formula & symmetry & system & theory & remark & result & measured \\
\hline
alpha-silver antimony disulfide & C2/c & - & r2SCAN+rVV10 & - & volume per atom 23.2 Å^3/atom & volume = 23.17 Å³/atom (diffraction) \\
NiGeO3 & R-3 & - & DFT (r2SCAN) & - & shear modulus G 105 GPa; Young's modulus 271 GPa & - \\
BGSe & Pc & - & DFT (r2SCAN) & - & volume per atom 26.9 Å^3/atom & volume = 26.01 Å³/atom (93 K, diffraction) \\
AlCu3 & P3m1 & Ga_Al (site 1 of 2), 12.5% Ga & hybrid DFT (HSE06) & doubtful: the k-mesh, or the interpolation on it, may be too coarse & electronic density of states near the Fermi level (within about 0.4 eV) 0.227 states/eV per atom & - \\
AlMgLa2 & P4/mmm & - & DFT (r2SCAN) & - & formation enthalpy -0.26 eV atom⁻¹ & - \\
ordered Sc0.25Ga0.75N & Cm & V_Ga, site 2a at 0.5 0 0.49 & r2SCAN with HSE06 band edges & further charges may be stable & zero-phonon line for hole capture in charge state -2 1.81 eV; relaxation energy for hole capture in charge state -2 0.32 eV; average phonon energy for hole capture in charge state -2 59 meV; lower limit of the Huang-Rhys parameter for hole capture at q = -2 5.3; ΔE_b (classical, nonradiative hole capture, q = -2) 1.76 eV; luminescence band maximum for radiative capture of a hole by the defect with charge -2 1.50 eV & - \\
ordered Cd0.5Hg0.25Zn0.25Se & Cm & +0.8% biaxial strain in the (001) plane & hybrid DFT (HSE06) & - & lattice parameter a 14.28 angstrom; unit cell dimension b 4.298 angstrom; lattice parameter c 7.350 angstrom; crystallographic density D_x 6.038 g/cm^3; nearest-neighbor distance averaged over all atoms 2.573 angstrom; d_min(Hg–first shell) 2.655 angstrom & - \\
SnAgNa2Cl6 & R3 & - & r2SCAN+rVV10 & - & imaginary part of the interband dielectric function at 0.5 eV 0.00; imaginary part of the interband dielectric function at 0.75 eV 0.00; imaginary part of the interband dielectric function at 1 eV 0.00; imaginary part of the interband dielectric function at 1.25 eV 0.00; imaginary part of the interband dielectric function at 1.5 eV 0.35; imaginary part of the interband dielectric function at 2 eV 1.2 & - \\
Sn2In3PtBa3 & P-62m & - & DFT (r2SCAN) & - & L* value 78; CIE a* 3; color parameter b* 0.00; CIELAB chroma 3 & - \\
AuSb2Te & R-3m & - & r2SCAN+rVV10 & - & ⟨V_Bader⟩(Au) 24.2 Å^3; ⟨V_Bader⟩(Sb) 24.4 Å^3; ⟨V_Bader⟩(Te) 32.0 Å^3 & - \\
Gd3BiO4I4 & Amm2 & - & hybrid DFT (HSE06) & - & calculated band gap E_g 3.91 eV & - \\
cubic dirubidium sulfide & - & holes & HSE06 + spin-orbit coupling & - & maximum PF/τ at room temperature 30 ×10¹⁰ W/(m K² s); maximum PF/τ at 600 K 37 ×10¹⁰ W/(m K² s); maximum PF/τ at 900 K 36 ×10¹⁰ W/(m K² s) & - \\
AuC2N3 & Cmcm & - & HSE06+D3(BJ) & - & electron effective mass m* 0.27 m_e & - \\
hafnium lead carbide MAX phase & - & N_C, 1 in 8 & DFT (PBEsol) & - & electronic density of states near the Fermi level (within about 0.4 eV) 0.390 states/eV per atom & - \\
CdC7H2O6·3H2O & P1 & - & DFT (r2SCAN) & - & frequency of the most intense IR-active phonon 3455 cm⁻¹; I_IR of the strongest band 2462 km/mol; summed IR intensity ΣI_IR 15655 km/mol; maximum polar-mode LO frequency ω_LO 3717 cm⁻¹ & - \\
YRh on AlSb(001) & - & - & r2SCAN with HSE06 band edges & this method failed its lab check & electron injection barrier 0.71 eV; hole injection barrier 0.86 eV & - \\